## GaTeI in P21/c
r2SCAN+D4 results
atomic volume: 35.6 Å³/atom

## Li₃Ni₃Ge₂ in P4̄m2
r²SCAN results
atomic volume: 11.5 Å³/atom

## Sc2Hf5O13 in P1
GGA-PBE results
atomic volume: 11.6 Å³/atom

## NbMnNi₂Sb₂ in P4̄m2
r²SCAN results
atomic volume: 17.7 Å³/atom

## Ba2PtTe in R-3m
r2SCAN+rVV10 results
atomic volume: 37.2 Å³/atom

## Na₂Ni(SeO₄)₂·2H₂O in P1̄
r2SCAN+U+rVV10 results
atomic volume: 10.4 Å³/atom

## Zr₃NbN₄ in Pm3̄m
r²SCAN results
atomic volume: 11.7 Å³/atom

## CaCl₂ in Fm3̄m
PET-OMAD-S+D3(BJ) (machine-learned potential) results
atomic volume: 23.4 Å³/atom
experiment: CaCl2 (Pnnm): volume = 28.09 Å³/atom (diffraction)

## GeSi₃ in P4̄m2, biaxially strained by +1.2% in the (110) plane
Tersoff (force field) results
atomic volume: 20.9 Å³/atom

## YTiN2 in P4/mmm
GGA-PBE results
atomic volume: 12.2 Å³/atom

## CuNbSe₂ in P6₃mc
r²SCAN results
atomic volume: 18.9 Å³/atom

## LiMoF₄ in P2/c
r2SCAN+U results
atomic volume: 11.7 Å³/atom

## AlB2-type VB₂
PET-OMAD-S (machine-learned potential) results
atomic volume: 7.7 Å³/atom
experiment: volume = 7.82 Å³/atom (diffraction)

## WMoN₂ in P3m1
r²SCAN results
atomic volume: 11.7 Å³/atom

## Ta₂W₄GeB in Pmmm
r²SCAN results
atomic volume: 15.0 Å³/atom

## KPb2F5 in I4/mcm
GGA-PBE results
atomic volume: 19.4 Å³/atom

## Mo₂CAl in P6̄m2
GGA-PBEsol results
atomic volume: 12.9 Å³/atom

## B20 CoSi in P2₁3
GGA-PBEsol results
atomic volume: 10.6 Å³/atom

## RuO₂ in P4₂/mnm, uniaxial strain ε = +0.75% along [110]
GGA-PBEsol results
atomic volume: 10.3 Å³/atom
experiment: unstrained RuO2 (P42/mnm): volume = 10.46 Å³/atom (diffraction)

## CaBiI in P4/nmm
r2SCAN+rVV10 results
atomic volume: 32.3 Å³/atom

## Y2MgS4 in Cmc21
HSE results
atomic volume: 21.5 Å³/atom

## Mg4NiAg3Sb4 in P-43m
GGA-PBEsol results
atomic volume: 21.3 Å³/atom

## YCo₂Ge₂ in I4/mmm
r²SCAN results
atomic volume: 15.8 Å³/atom

## Mg₃Hg₂In in Pmma
r²SCAN results
atomic volume: 21.2 Å³/atom